| compound | space group | measured | functional | remark | E_form [eV/atom] |
|---|---|---|---|---|---|
| full-Heusler SnNi2Hf | No. 225 | - | PBEsol | - | -0.55 |
| Li3GaB2O6 | No. 2 | - | r2SCAN | - | -2.43 |
| Cd12Au5Sr2 | No. 166 | - | r2SCAN | - | -0.28 |
| ZnCu2GeTe4 | No. 82 | - | r2SCAN+rVV10 | - | -0.21 |
| Na3VO4 | Pmn21 | Na3VO4 (phase not stated): formation enthalpy = -1756 kJ/mol (hexagonal) | r2SCAN | - | -2.34 |
| FeKO2 | No. 63 | FeKO2 (Pbca): formation enthalpy = -691 kJ/mol (298 K, thermochemical tables) | r2SCAN+U | - | -1.79 |
| AlNiLiGe | No. 139 | - | r2SCAN | - | -0.26 |
| SbVC2 | No. 160 | - | LDA | doubtful: it includes the strain energy of another functional's geometry | 0.91 |